* P6<sub>3</sub>mc CdS(10-10)/P-42<sub>1</sub>m BaS<sub>3</sub>(100) interface: r²SCAN+rVV10 with HSE06 band edges valence offset (film less substrate) -0.480 eV, conduction offset (film less substrate) -0.740 eV
* La6Mg5Sn in Cmmm: DFT (r2SCAN) elastic constant (C11) 77.6 GPa, elastic constant (C12) 4.2 GPa, elastic constant (C13) 31.7 GPa, elastic constant (C22) 75.7 GPa, elastic constant (C23) 30.9 GPa, elastic constant (C33) 47.9 GPa
* α-AuTi, (001) facet, outermost layer Au, subsurface Ti: DFT (r2SCAN) tensile surface stress averaged over directions 3.4 N/m
* YAG (yttrium aluminum garnet), substitutional chromium impurity at the aluminum site, on the 16a site, fractional coordinates 0, 0, 0: hybrid DFT (HSE06) transition level above valence band (+2/+1) 0.19 eV, transition level below conduction band (+2/+1) 6.12 eV, transition level above valence band (+1/0) 1.63 eV, transition level below conduction band (+1/0) 4.67 eV, transition level above valence band (0/-1) 5.77 eV, transition level below conduction band (0/-1) 0.53 eV
* Co<sub>3</sub>Er<sub>2</sub>Ga<sub>9</sub> in Cmcm: DFT (r2SCAN) states at the Fermi level per eV per atom of its element (Er 5d) 0.45, states at the Fermi level per eV per atom of its element (Co 3d) 0.72, states at the Fermi level per eV per atom of its element (Ga 4s) 0.023, states at the Fermi level per eV per atom of its element (Ga 4p) 0.16
* KTl2CeCl6 in P21/c: r²SCAN+U formation energy -2.01 eV/atom
* FeRh<sub>4</sub> in R-3m, pressurized to 12 GPa: DFT (r2SCAN) magnetic moment 0.65 μB/atom
* Na2B8O13 in P21/c: revPBE (remark: it relaxed far from the starting structure) lattice constant a 8.823 Å, lattice constant b 18.324 Å, lattice constant c 6.755 Å, cell angle β 93.11 degrees
* Br<sub>8</sub>V<sub>3</sub> in R-3m: r²SCAN+U+rVV10 mean Bader charge (V) 1.53 e, mean Bader charge (Br) -0.57 e
* P<sub>2</sub>TeY<sub>3</sub> in P-3m1: DFT (r2SCAN) shear modulus 55.0 GPa, Young's modulus 135 GPa, Poisson ratio 0.22, density 5.07 g/cm³, hydrostatic bulk modulus 80.9 GPa, universal anisotropy index 0.48
* Cl<sub>6</sub>PaSn in R-3: r²SCAN+rVV10 other spins edge below the valence band top 1.80 eV, other spins edge above the conduction band bottom 0.39 eV
* LiPrO2 in P21/c, Zr on Pr's site, in the growth that favours it most: r²SCAN with HSE06 band edges (remark: further charges may be stable) formation energy with Fermi level at valence band top (charge +1) -2.88 eV, formation energy with Fermi level at valence band top (charge 0) 1.26 eV, formation energy with Fermi level at valence band top (charge -1) 6.41 eV
* SrZn2O3 in Cmc21: DFT (r2SCAN) density 5.19 g/cm³, energy above competing phases 22 meV/atom, cohesive energy 4.26 eV/atom
* ZrSe<sub>3</sub> (zirconium triselenide) in P2<sub>1</sub>/m, substitutional chlorine impurity at the selenium site, 2e site (0.74, 0.25, 0.45): hybrid DFT (HSE06) (remark: further charges may be stable) transition level above valence band (+1/0) 1.00 eV, transition level below conduction band (+1/0) 0.04 eV
* bixbyite In2O3 in Ia-3: DFT-PBE electronic permittivity 5.01 [lab value: electronic permittivity 4.08 (single crystal)]
* InGaZnO<sub>4</sub> (IGZO) in R3m, substitutional bromine impurity at the oxygen site (next to 3 Ga), 1 out of 28: DFT-PBEsol calculated widest gap near the Fermi level 1.027 eV, calculated gap between filled and empty levels 0.000 eV [lab value: undoped InGaZnO4 (R-3m): band gap 3.27 eV (powder, optical gap)]
* Au<sub>2</sub>CuHfSc<sub>2</sub>Zn<sub>3</sub> in Amm2: DFT (r2SCAN) field gradient Vzz (Sc) 2.03 ×10²¹ V/m², field gradient's asymmetry (Sc) 0.62, quadrupole coupling size (Sc) 10.8 MHz, highest NQR line (Sc) 2.22 MHz
* NiPd, (11-20)-oriented film, approximately 8 Å thick: HSE03 density of states within about 0.2 eV of the Fermi level 0.372 states/eV per atom, spin polarisation near the Fermi level -9.47 %, largest spin moment on one atom 1.267 μB
* OsTe<sub>2</sub> (osmium ditelluride) in Pnnm, substitutional fluorine impurity at the tellurium site: r²SCAN with HSE06 band edges (remark: further charges may be stable) emission width at 300 K (hole capture at charge -1) 0.27 eV
* 75.3HfO<sub>2</sub>·12.4Al<sub>2</sub>O<sub>3</sub>·12.4TiO<sub>2</sub> glass: r²SCAN+rVV10 (remark: a learned potential made the glass) electronic dielectric constant 4.21, static dielectric constant 17.6
* Rh<sub>2</sub>Ti<sub>3</sub>Zn<sub>3</sub> in P-62m: DFT (r2SCAN) bulk modulus 141 GPa
* K4Na2PAs in P-6m2: hybrid DFT (HSE06) (remark: without LO-TO splitting) highest zone-center phonon 170 cm-1
* Ge<sub>6</sub>Ir<sub>7</sub>Mn<sub>4</sub> in Im-3m: DFT-PBEsol (remark: not the ground state) density of states within about 0.4 eV of the Fermi level 0.607 states/eV per atom, spin polarisation near the Fermi level 16.62 %, largest spin moment on one atom 3.829 μB [lab value: ordered moment 4.11 μB (for Mn, 10 K, neutron powder diffraction)]
* Cl<sub>3</sub>NaNi in R-3: DFT-PBEsol magnetic moment 0.40 μB/atom